r2SCAN+rVV10 gives RhH3 [Cmcm] a shear modulus of 22 GPa and a Young's modulus of 59 GPa.

r2SCAN gives Sc3ZrSn2N2 [No. 156] a shear modulus of 77.6 GPa, a Young's modulus of 192 GPa, a Poisson ratio of 0.24, a density of 6.00 g/cm³, a hydrostatic bulk modulus of 123 GPa and a universal anisotropy index of 0.05.

r2SCAN+rVV10 gives wurtzite CdSe [No. 186] a shear modulus of 14.0 GPa, a Young's modulus of 38.8 GPa, a Poisson ratio of 0.38, a density of 5.59 g/cm³, a hydrostatic bulk modulus of 53.9 GPa and a universal anisotropy index of 0.22. When it is measured, the shear modulus is 15.3 GPa, the Young's modulus is 50 GPa, the Poisson's ratio is 0.38 (polycrystal, 295 K, from pulse-echo speeds of sound), the density is 5.67 g/cm³ (hexagonal) and the bulk modulus is 53 GPa.

r2SCAN predicts that ScCuSi [No. 189] has a shear modulus of 83.4 GPa, a Young's modulus of 203 GPa, a Poisson ratio of 0.22, a density of 4.90 g/cm³, a hydrostatic bulk modulus of 120 GPa and a universal anisotropy index of 0.15. In the lab, ScCuSi (P-62m) shows a density of 4.85 g/cm³ (Fe2P type, X-ray density, X-ray powder diffraction).

r2SCAN predicts that Ir2HfIn [No. 139] has a shear modulus of 106 GPa, a Young's modulus of 274 GPa, a Poisson ratio of 0.29, a density of 16.7 g/cm³, a hydrostatic bulk modulus of 220 GPa and a universal anisotropy index of 0.25.

r2SCAN predicts that LaZnPO [No. 166] has a shear modulus of 54.1 GPa, a Young's modulus of 137 GPa, a Poisson ratio of 0.27, a density of 5.64 g/cm³, a hydrostatic bulk modulus of 98.4 GPa and a universal anisotropy index of 0.07.

r2SCAN+U predicts that Lu2Ni2O7 [No. 227] has a shear modulus of 125 GPa and a Young's modulus of 316 GPa.

r2SCAN gives BaZnGaF7 [No. 14] a shear modulus of 27.3 GPa, a Young's modulus of 72.1 GPa, a Poisson ratio of 0.32, a density of 5.14 g/cm³, a hydrostatic bulk modulus of 65.6 GPa and a universal anisotropy index of 0.91.

r2SCAN predicts that CaYGe2 [No. 38] has a shear modulus of 49.7 GPa, a Young's modulus of 120 GPa, a Poisson ratio of 0.21, a density of 4.86 g/cm³, a hydrostatic bulk modulus of 68.0 GPa and a universal anisotropy index of 0.27.

r2SCAN gives MgAgAl [No. 63] a shear modulus of 38 GPa and a Young's modulus of 99 GPa.

r2SCAN predicts that Ag2ZnSiS4 [I-4] has a shear modulus of 19 GPa and a Young's modulus of 52 GPa.

r2SCAN predicts that ScRh4Al3 [No. 123] has a shear modulus of 97.4 GPa, a Young's modulus of 251 GPa, a Poisson ratio of 0.29, a density of 7.98 g/cm³, a hydrostatic bulk modulus of 196 GPa and a universal anisotropy index of 0.09.